Formula, Space group, experiment, Theory, "Constant-volume heat capacity (Cv, 50 K) [J/(mol K)]", "Constant-volume heat capacity (Cv, 100 K) [J/(mol K)]", "Constant-volume heat capacity (Cv, 200 K) [J/(mol K)]", "Constant-volume heat capacity (Cv, 298 K) [J/(mol K)]", "Constant-volume heat capacity (Cv, 600 K) [J/(mol K)]", "Constant-volume heat capacity (Cv, 1000 K) [J/(mol K)]"
iodargyrite (silver monoiodide) (AgI), -, "heat capacity 56.8 J/(mol K) (β, single crystal)", r2SCAN+rVV10, 32.6, 44.0, 48.2, 49.2, 49.8, 49.8
monoclinic Bi₄MgO₉, "P2/c, #13", -, DFT-r2SCAN, 69, 141, 237, 284, 330, 342
orthorhombic Cs₂MoSe₄, "Pnma, #62", -, r2SCAN+rVV10, 100.1, 134.4, 158.9, 166.6, 172.2, 173.6
tetragonal Ti₄CoBi₂, "I4/mcm, #140", -, DFT-r2SCAN, 55.3, 114.8, 154.7, 165.2, 172.2, 173.6
monoclinic Ga₂TiO₅, "C2/c, #15", -, DFT-r2SCAN, 17.6, 54.4, 115.2, 148.8, 184.0, 193.6
tetragonal La₂Ag₂O₂SeS, "P4mm, #99", -, DFT-r2SCAN, 69.6, 124.0, 167.2, 183.2, 195.2, 197.6
orthorhombic Y₃Zn₁₁, "Immm, #71", -, DFT-r2SCAN, 127, 253, 321, 336, 346, 349
monoclinic BaBi₂F₈, "C2/m, #12", -, DFT-r2SCAN, 73, 154, 228, 251, 268, 272
trigonal InGaIrO₆, "P3̄1c, #163", -, DFT-r2SCAN, 23.4, 63.9, 128.7, 166.5, 207.0, 217.8
Cs4FeO3, P-1, -, r2SCAN+U+rVV10, 92.0, 139.2, 171.2, 183.2, 195.2, 197.6
cubic ScNi₄Au, "F4̄3m, #216", -, DFT-r2SCAN, 37.2, 89.4, 129.0, 139.8, 147.0, 148.8
Tl2PbHfS4, C2/c, -, r2SCAN+rVV10, 89.6, 140.8, 179.2, 189.6, 196.8, 198.4
grossite (monocalcium dialuminate) (CaAl4O7), -, heat capacity 48 cal/(mol K) (298 K), DFT-r2SCAN, 19, 67, 146, 198, 264, 286
orthorhombic Ca₂ScAlS₅, "Cmc2₁, #36", -, DFT-r2SCAN, 39.6, 110.7, 178.2, 200.7, 217.8, 222.3
tetragonal Na₂HgO₂, "I4/mmm, #139", -, DFT-r2SCAN, 28.0, 62.0, 95.0, 108.0, 120.0, 123.0
BiMnO3, C2/c, -, r2SCAN+U, 21.5, 47.0, 84.5, 102.0, 118.0, 122.5
tetragonal Y₃Ni₄B₄C₃, "I4/mmm, #139", -, DFT-r2SCAN, 31, 109, 214, 266, 321, 337
trigonal Ba₃CaRu₂O₉, "P3̄m1, #164", -, DFT-r2SCAN, 63, 148, 253, 304, 352, 366
monoclinic strontium molybdate(VI) (SrMoO₄), "P2₁/c, #14", "SrMoO4 (I41/a): heat capacity 116.7 J/(mol K) (298.15 K, low-temperature calorimetry)", DFT-r2SCAN, 31.8, 64.8, 97.8, 114.6, 136.8, 144.6
Heusler-type trimanganese silicide (Mn3Si), -, heat capacity 99.94 J/(mol K) (293 K), DFT-r2SCAN, 10.0, 41.2, 76.4, 88.0, 96.8, 98.8
tetragonal K₂Na(NH₂)₃, "P4₂/m, #84", -, DFT-r2SCAN, 48, 106, 167, 194, 226, 247
triclinic AlVO₃, "P1̄, #2", -, r2SCAN+U, 3.5, 20.5, 61.5, 86.5, 113.0, 120.0
triplite lithium copper fluorosulfate (LiCu(SO4)F), -, -, DFT-r2SCAN, 25.6, 64.0, 112.8, 139.2, 176.0, 189.6
hexagonal pentavanadium trisilicide (V5Si3), -, V5Si3 (I4/mcm): heat capacity 171.12 J/(mol K) (298.15 K), DFT-r2SCAN, 16.8, 69.6, 140.8, 168.0, 191.2, 196.0
trigonal vanadium dibromide (VBr₂), "P3̄m1, #164", -, r2SCAN+U+rVV10, 25.8, 51.3, 67.2, 71.1, 73.8, 74.4
orthorhombic scandium monogermanide (ScGe), "Cmcm, #63", -, DFT-r2SCAN, 9.8, 28.6, 42.6, 46.4, 49.0, 49.6
orthorhombic RbCdAuS₂, "Pcca, #54", -, r2SCAN+rVV10, 61.0, 88.5, 111.0, 118.0, 123.0, 124.0
monoclinic C₆H₄CdN₄S₂, "P2₁/m, #11", -, r2SCAN+rVV10, 66, 122, 177, 218, 303, 355
monoclinic Sr₂Sn(OH)₈, "P2₁/c, #14", -, DFT-r2SCAN, 48, 122, 220, 277, 359, 399
BaCu3O4, Cmmm, -, DFT-r2SCAN, 38.4, 85.6, 140.0, 165.6, 189.6, 196.0
cubic SrCu₃Mn₄O₁₂, "Im3̄, #204", -, r2SCAN+U, 28, 120, 286, 376, 462, 484
V2GeC, P63/mmc, -, DFT-r2SCAN, 9.2, 34.0, 64.8, 79.2, 93.6, 97.2